We ran r2SCAN+U+rVV10 on Tl3TiBr6 (P21/c) and found that its formation energy is -1.14 eV per atom.

When Zn₆S₄SeTe (P3m1) is calculated with HSE06, the calculated smallest direct gap is 1.183 eV.

We ran vdW-DF3-opt1 on ScAuS₂ (R3̄m) and found that its mean electron effective mass is 0.36 electron masses.

We ran r2SCAN on La₂TiAu₃Ge₄ (P4̄m2) and found that its net magnetic moment is 0.11 μB per atom.

When alpha-chromia is calculated with PET-OMATPES (a learned potential that was trained on r2SCAN), at its own relaxed structure and not DFT's, the formation energy is -2.48 eV per atom. In experiments on Cr2O3 (R-3c), the formation enthalpy is -1140 kJ/mol.

When hcp Tc (P63/mmc) is calculated with RPBE, the longitudinal speed of sound is 6.41 km/s, the transverse speed of sound is 3.39 km/s and the Debye temperature is 461 K. In the lab, it shows a longitudinal speed of sound of 6220 m/s (hcp, polycrystal, 298 K), a transverse speed of sound of 3270 m/s (hcp, polycrystal, 298 K) and a Debye temperature of 454 K (compiled low-temperature limit).

When the 119Sn Mössbauer spectrum of Ti₂NiPdSn₂ (Pm) is calculated with r2SCAN, the mean isomer shift against CaSnO3 or SnO2 is 1.53 mm/s.

We ran PBEsol+SOC on LaIrAs (I4₁md) and found that its plasma energy (a) is 3.0 eV and its plasma energy (c) is 2.7 eV.

We ran r2SCAN on Li2CeThSe4 (P2/m) and found that its formation energy is -1.80 eV per atom.

We ran r2SCAN on TiV₃C₂As₂ (P3m1) and found that its reflectance (450 nm) is 40 %, its reflectance (550 nm) is 54 %, its reflectance (633 nm) is 55 % and its reflectance (650 nm) is 56 %.

When a lanthanum atom occupying a barium lattice site (La_Ba) in BaZnPF (P4/nmm) (in the growth that favours it most) is calculated with r2SCAN with HSE06 band edges (remark: further charges may be stable), the formation energy with Fermi level at valence band top (charge +1) is -1.07 eV and the formation energy with Fermi level at valence band top (charge 0) is 0.14 eV.

We ran r2SCAN with hybrid band edges on GaN covered by Ti₀.₆P₀.₄O₂.₂ (remark: a learned potential made the glass) and found that its hole barrier is 1.369 eV.

We ran HSE06 on K₂Ni₃F₈ (C2/m) and found that its sizes of the largest moments within atomic spheres (Ni) is 1.76 μB.

When GaPSeS₃ (P1) is calculated with r2SCAN, the mean on site force constant (Ga) is 170 N/m, the mean on site force constant (P) is 343 N/m, the mean on site force constant (Se) is 141 N/m and the mean on site force constant (S) is 159 N/m.

When TiNbZnIn (Pmmm) is calculated with r2SCAN, the field gradient Vzz (Ti) is 3.53 ×10²¹ V/m², the field gradient's asymmetry (Ti) is 0.13, the quadrupole coupling size (Ti) is 21.1 MHz, the highest NQR line (Ti) is 4.51 MHz, the field gradient Vzz (Nb) is 3.75 ×10²¹ V/m² and the field gradient's asymmetry (Nb) is 0.55.

We ran r2SCAN on silver indium tungstate (P2/c) and found that its nearest neighbours (W–O) is 1.73 Å, its nearest neighbours (In–O) is 2.09 Å and its nearest neighbours (Ag–O) is 2.38 Å.

We ran HSE06 on Rb2P3 (Fmmm) and found that its calculated band gap is 1.35 eV.

We ran HSE06 on a vacancy of N next to interstitial H in wurtzite AlN (P63mc) (remark: shallow levels aren't counted) and found that its lowest stable charge is -2 e.

When SrMgSn₂Se₄ (P2/m) is calculated with r2SCAN+rVV10, the energy above hull is 119 meV/atom, the cohesive energy is 3.77 eV/atom, the density is 5.19 g/cm³ and the formation energy with spin-orbit coupling is -1.079 eV/atom.

We ran r2SCAN on Zr₅FeRh₂ (Pbam) and found that its plasma frequency is 2.18 eV, its rms Fermi velocity is 2.29 ×10⁵ m/s, its resistivity times mean free path is 26.1 ×10⁻¹⁶ Ω m², its lowest plasma frequency is 1.87 eV, its highest plasma frequency is 2.48 eV and its resistivity times mean free path along best axis is 21.2 ×10⁻¹⁶ Ω m².

When Ag₂HgGeTe₃Se (Cm) is calculated with r2SCAN+rVV10, the vibrational free energy (50 K) is 17 meV/atom, the vibrational free energy (100 K) is 8 meV/atom, the vibrational free energy (200 K) is -25 meV/atom, the vibrational free energy (298 K) is -70 meV/atom, the vibrational free energy (600 K) is -250 meV/atom and the vibrational free energy (1000 K) is -550 meV/atom.

We ran r2SCAN+rVV10 on C₁₄H₁₅NO₅S (Cc) and found that its nearest neighbours (H–N) is 1.01 Å, its nearest neighbours (C–H) is 1.08 Å, its nearest neighbours (C–O) is 1.23 Å, its nearest neighbours (C–C) is 1.37 Å and its nearest neighbours (O–S) is 1.43 Å.

When Ta₄C₂PS (P6̄m2) is calculated with r2SCAN, the calculated band gap with spin-orbit coupling is 0.00 eV.

We ran r2SCAN on LuFe₄B (P6/mmm) and found that its bulk modulus is 161 GPa.